Calculated properties

monoclinic lithium dihydrogen arsenate (LiH2AsO4) (space group #12) by r2SCAN+D4 → shear modulus 33 GPa, Young's modulus 87 GPa
tetragonal BaZn2Ga6 (space group #123) by r2SCAN → resistivity times mean free path along worst axis 40.1 ×10⁻¹⁶ Ω m²
trigonal RbCrVCl6 (space group #162) by HSE06 → magnetic moment 0.7 μB per atom
YTlSn (space group Cmcm) by r2SCAN+rVV10 → computed band gap 0.0 eV
rhombohedral NaLi2VBr6 (space group #146) by r2SCAN+U+rVV10 → magnetic moment 0.2 μB per atom
yttrium aluminium monoclinic (YAM), self-trapped hole polaron by r2SCAN → trapping energy 0.97 eV, level above valence band 2.47 eV, distortion energy 1.50 eV, hopping barrier 0.52 eV
rhombohedral Tl3Ac3US8 (space group #166) by r2SCAN+rVV10 → magnetisation 0.049 T
triclinic La6CrGe2S14 (space group #1) by r2SCAN → electrons per atom (filled shells, La 5d) 1.7, electrons per atom (filled shells, La 4f) 0.2, band centre from the valence band top (filled shells, La 4f) -2.82 eV, electrons per atom (filled shells, Cr 3d) 4.7, band centre from the valence band top (filled shells, Cr 3d) -2.07 eV, electrons per atom (filled shells, Ge 4s) 1.1
rhombohedral In2S2Se (space group #166) by optB88-vdW → volume 24 Å³ per atom
tetragonal FeRh3Zn2 (space group #123) by r2SCAN → largest spin moment within a sphere 3.45 μB
cubic PdBe5 (space group #216) by r2SCAN → interband ε2 (0.5 eV) 10, interband ε2 (0.75 eV) 12, interband ε2 (1 eV) 15, interband ε2 (1.25 eV) 25, interband ε2 (1.5 eV) 25, interband ε2 (2 eV) 24
trigonal Cd2SeTe (space group #156) by PBEsol → lowest optical phonon at the zone centre (negative if imaginary) 19.01 cm⁻¹, mean lattice thermal conductivity at 300 K 3.350 W/(m K), lattice thermal conductivity across the c axis at 300 K 3.527 W/(m K), mean lattice thermal conductivity at 300 K with a single isotope of each element 3.391 W/(m K)
Sn (100) on top of Ti-ended Ti5Si3 (0001) by r2SCAN+rVV10 → work of separation 2.47 J/m², work of adhesion (at most twice the metal's surface energy) 1.19 J/m², contact angle 0 degrees, spacing 1.42 Å
tetragonal Cs2SrH4 (space group #139) by PET-MAD-S 1.6+D3(BJ) (machine-learned potential) → volume 26 Å³ per atom
orthorhombic Ca2Zn3In (space group #69) by r2SCAN → width of hyperbolic range 0.00 eV, mean interband ε2 from 800 to 2500 nm 28
tetragonal Be4P2S (space group #119), element: P by an NMR calculation (GIPAW in r2SCAN-L, calibrated on measured shifts) → shift of ³¹P -451 ppm
tetragonal Sr-122 (SrFe2As2) (space group #139) by AM05 (remark: without LO-TO splitting) → highest zone-center phonon 328 cm⁻¹; vs measured: highest zone-centre phonon = 264 cm⁻¹ (tetragonal ThCr2Si2 type, 300 K, polarized Raman scattering)
Cr2VI6 (space group C2/m) by r2SCAN+U+rVV10 → mean Bader charge (Cr) 1.12 e, mean Bader charge (V) 1.22 e, mean Bader charge (I) -0.58 e
Ti2SnO6 (space group P-31m) by r2SCAN+rVV10 → magnetic moment 0.0 μB per atom
Cs3NpO4(OH)2·3H2O (space group C2/c) by r2SCAN → rms displacement along one axis at 298 K (Cs) 0.152 Å, rms displacement along one axis at 298 K (Np) 0.111 Å, rms displacement along one axis at 298 K (O) 0.160 Å, rms displacement along one axis at 298 K (H) 0.191 Å
hexagonal Dy3BeCrS7 (space group #173), T/K = 600 by r2SCAN → cubic forces at classical thermal displacements percent of harmonic 24, four phonon percent of heat carrying phonons scattering 9, tunnelling percent of conductivity 23
monoclinic K2CdSiS3Te (space group #8) by HSE06 → mean distance from the K site to its 4 nearest neighbours 3.222 Å
HfNiAs (space group P-6m2) by r2SCAN → electrons per atom (filled shells, Hf 5d) 3.2, band centre from the Fermi level (filled shells, Hf 5d) -3.00 eV, electrons per atom (filled shells, Ni 3d) 8.8, band centre from the Fermi level (filled shells, Ni 3d) -2.45 eV, electrons per atom (filled shells, As 4s) 1.5, band centre from the Fermi level (filled shells, As 4s) -12.71 eV
tetragonal MgHfIr2 (space group #123) by r2SCAN → reflectance (450 nm) 48 %, reflectance (550 nm) 55 %, reflectance (633 nm) 56 %, reflectance (650 nm) 57 %